Computed values

HfAg2Rb2O4 (C222, #21) by PBEsol -> ΔEf -1.5 eV/atom
Cu2Si (Fm-3m, #225) by r2SCAN-L -> ΔEf 0.1 eV/atom
AuAg2Pd6Lu3 (C2/m, #12) by PET-OMat-S (machine-learned potential) -> ΔEf -0.8 eV/atom
PmRb3F6 (P2_1/c, #14) by r2SCAN -> ΔEf -3.5 eV/atom
GaP0.636As0.364 (F-43m), random alloy by r2SCAN -> ΔEf -0.5 eV/atom
C54H58Si2 (P-1, #2) by PET-OMAD-S+D3(BJ) (machine-learned potential) -> ΔEf 0.0 eV/atom
Zr2Cu (I4/mmm) by PBEsol -> ΔEf -0.1 eV/atom [experiment: formation enthalpy -33 kJ/mol (by calorimetry)]
Zr2La (Cmcm, #63) by r2SCAN -> ΔEf 0.1 eV/atom
Ni48Ta4Ge12C (Cmmm, #65), nonmagnetic calculation by r2SCAN -> ΔEf -0.2 eV/atom
MoKSbO5 (P2_1/c, #14) by r2SCAN+rVV10 -> ΔEf -2.0 eV/atom
Al6Ni2Co3Rh (I4/mmm, #139) by LDA (remark: doubtful: it includes the strain energy of another functional's geometry) -> ΔEf -0.7 eV/atom
Au2La6CO (P2_1/c, #14) by r2SCAN -> ΔEf -1.1 eV/atom
Ba3Mn2O8 (R-3m) by r2SCAN+U -> ΔEf -2.5 eV/atom
V2Nb2EuO11 (R-3m, #166) by r2SCAN -> ΔEf -2.9 eV/atom
AuNb2C (R-3m, #166) by WC (remark: doubtful: it includes the strain energy of another functional's geometry) -> ΔEf -0.5 eV/atom
In2SeBr6 (I4/m, #87) by LDA -> ΔEf -0.7 eV/atom